Calculated properties

## Cu3STaTe3 (space group R3m)
DFT-HSE06 results
calculated minimum direct band gap: 2.48 eV

## MnS (space group I4/mmm)
DFT-r2SCAN results
net magnetization: 0.0 μB/atom

## Cs2AgSb (space group Cmcm), no spin
DFT-r2SCAN results
formation energy per atom: -0.5 eV per atom

## Br2Cl2LiY (space group I-4)
r2SCANh results
cell volume per atom: 25 Å³ per atom

## ordered Hf0.5Ti0.5CoSb (space group R3m), neutral Co_Hf, supercell size: 24 atoms
DFT-PBEsol results
total spin magnetic moment of the cell: 4.904 μB
highest spin magnetic moment among all atomic sites: 2.216 μB

## Cl6NiPt (space group R-3)
r2SCAN+U results
bulk elastic modulus: 44 GPa

## HfMoN4Ti2 (space group I-4m2)
DFT-r2SCAN results
minimum optical phonon frequency ω_min at the Γ point (imaginary modes negative): -114.6 cm-1

## Ni4P2Y (space group P42/mnm)
PBEsol+DMFT at 600 K with a fixed double counting, paramagnetic results
PM-state E_gap (DMFT): 0.0 eV
mass enhancement m*/m from DFT+DMFT: 1.4
Sommerfeld parameter γ per f.u. in dynamical mean-field theory (DMFT): 13.7 mJ/(mol K²)
max. local √⟨m_z²⟩ (DMFT): 1.01 μB
largest long-lived local moment along one axis in paramagnetic DMFT: 0.1 μB

## CNbW (space group Pmn21)
DFT-r2SCAN results
minimum optical phonon frequency ω_min at the Γ point (imaginary modes negative): 129.2 cm-1

## MgCl2·6H2O (space group C2/m)
r2SCAN+D3 results
calculated minimum direct band gap: 5.64 eV

## RbS2Sc (space group R-3m)
DFT-r2SCAN results
net magnetization: 0.0 μB/atom

## CaMgPd2 (space group Fm-3m)
DFT-PBEsol results
net magnetization: 0.0 μB/atom

## CoFe2S4 (space group Fd-3m)
DFT-PBE results
calculated density: 4.84 g/cc
decomposition energy (negative if stable): 105 meV/atom
E_coh per atom: 4.28 eV per atom
density of states at the Fermi level: 0.68 per eV per atom

## KAg2AsSe4 (space group I-42m)
r2SCAN+rVV10 results
net magnetization: 0.0 μB/atom

## TaON (space group Pmn21)
DFT-r2SCAN results
cell volume per atom: 10 Å³ per atom
expt.: TaON (P21/c): volume 10.76 Å³/atom (diffraction)

## inverse perovskite potassium auride oxide
DFT-HSE06 results
calculated minimum direct band gap: 1.52 eV

## 211 MAX phase vanadium aluminum carbide
DFT-PBEsol results
a-axis lattice constant: 2.879 angstrom
c lattice constant: 13.03 angstrom
calculated density: 5.003 g/cc
mean nearest-neighbour distance: 2.177 angstrom
expt.: a = 2.918 Å (powder, X-ray diffraction), density 4.81 g/cm³ (polycrystal)

## Co2PdTi (space group P4/mmm)
DFT-r2SCAN results
cell volume per atom: 13 Å³ per atom

## manganese chloride (space group I-42d)
r2SCAN+U+rVV10 results
net magnetization: 0.0 μB/atom

## CsPbSb (space group Cmc21)
r2SCAN+rVV10 results
net magnetization: 0.0 μB/atom

## SrCa2PN (space group Cc)
DFT-PBEsol results
calculated density: 3.22 g/cc

## Ac2Hf3O9 (space group Pmma)
DFT-r2SCAN results
formation energy per atom: -3.8 eV per atom

## beta-Sn (space group I41/amd)
DFT-PBEsol results
near-Fermi-level density of states (DOS, window half-width ≈ 0.2 eV): 0.468 states/eV per atom
average Fermi velocity: 12.92 10⁵ m/s
Drude plasma energy ħω_p averaged over directions: 9.150 eV
ħω_p,ab: 9.435 eV
ω_p ∥ c: 8.550 eV
direction-averaged resistivity scaling figure of merit (ρ_0λ): 8.259 10⁻¹⁶ Ω m²

## BaBeSn2S6 (space group P1)
r2SCAN+rVV10 results
calculated density: 3.98 g/cc
decomposition energy (negative if stable): 55 meV/atom
E_coh per atom: 4.19 eV per atom

## CaH6IrRb (space group P63mc)
DFT-r2SCAN results
total (electronic + ionic) dielectric constant: 7

## Co3H2O10P2 (space group P-1), element: Co
PBEsol+U+V (U and V by linear response) results
E_g (PBEsol+U+V): 2.79 eV

## HfO2 (space group I41/acd)
r2SCANh results
formation energy per atom: -3.8 eV per atom
expt.: HfO2 (monoclinic, P21/c): formation enthalpy -1144.7 kJ/mol (298 K)

## Li5AsS4Cl2 (space group Amm2)
DD-r2SCANH with spin-orbit coupling results
bandgap difference (lowest direct − fundamental, DD-r2SCANH): 0.10 eV

## aluminum antimonide (space group F-43m), ε_biax = -1.5% in the (110) plane
PBE+D3 results
cell volume per atom: 29 Å³ per atom
expt.: unstrained AlSb (F-43m): volume 28.86 Å³/atom (diffraction)

## TiNiGa (space group P-62m)
DFT-r2SCAN results
maximum local magnetic moment: 0.16 μB
volume magnetization μ_0M: 0.09 T
absolute DOS spin polarization at E_F: 52 %
E(lowest non-FM order) − E(FM): 2 meV per magnetic atom

## Ra2IBrF2 (space group P4/nmm)
DFT-r2SCAN results
lattice contribution to the thermal conductivity at 300 K (directional average, single isotope per element, r2SCAN + BTE): 1.28 W/(m K)
four-phonon contribution to the total scattering rate of heat-carrying phonons at 300 K (BTE, r2SCAN): 16 %

## stishovite (silica), external pressure of 5 GPa
GW (G₀W₀@PBE) results
calculated lowest direct bandgap: 8.238 eV
expt.: SiO2 (P42/mnm) at ambient pressure: optical gap 8.75 eV (single crystal, 290 K, optical absorption threshold)